First-principles data

With HSE06, we obtain for chalcostibite CuSbS2 [Pnma] (-2.4% isotropic strain within the (001) plane) a frequency of the lowest Γ-point optical mode (negative values denote imaginary frequencies) of 32.84 cm^-1. With r²SCAN, we obtain for Hf5Ti2Sn2N6 [P-6m2] a calculated E_gap of 0.00 eV. With HSE06, we obtain for the (001) surface of Zr2RhAu6 [C2/m] (18.7 Å film) a calculated E_gap of 0.00 eV. With r²SCAN, we obtain for Y2Mn3Al9 [Cmcm] a μ_0M of 0.38 T and a spin polarization P at the Fermi energy of -79 %. With vdW-DF-cx, we obtain for monoclinic KClO3 a calculated E_gap of 5.43 eV. In the lab, it shows a band gap of 8.0 eV (reflection and photoemission yield spectra). With r²SCAN, we obtain for Li2SrZn2Si2 [C2/m] a V/N of 18.5 Å3/atom. Calculations on HgPuSnCl6 [P312] with r²SCAN+rVV10 yield a VB1–VB2 splitting in the spin channel of the VBM of 0.16 eV. Calculations on tetragonal AgGaTe2(110) on cubic AlSb(110) with r²SCAN+rVV10 with dielectric-dependent hybrid r²SCAN band edges (remark: not checked against measurements) yield a valence band offset of AgGaTe2 with respect to AlSb of -0.15 eV and a conduction band offset of AgGaTe2 with respect to AlSb of -0.67 eV. Calculations on Sc2CSe [Fd-3m] with r²SCAN yield a net magnetic moment μ of 0.00 μB per atom. Calculations on La3Pd4 [Cmcm] with r²SCAN yield a La 5d PDOS at E_F (states/eV/La atom) of 0.91, a La 4f PDOS at E_F (states/eV/La atom) of 0.076 and a Pd 4d PDOS at E_F (states/eV/Pd atom) of 0.12. With HSE06, we obtain for Ca2Cu2US5 [C2/m] a calculated E_g (direct) of 1.82 eV. With r²SCAN, we obtain for Mg4PdPt15 [P4/mmm] a n(Pd 4d) per atom summed over filled states of 9.3, a mean energy of the filled palladium 4d states measured from the Fermi level of -2.79 eV, a n(Pt 5d) per atom summed over filled states of 9.0 and a mean energy of the filled platinum 5d states measured from the Fermi level of -3.34 eV.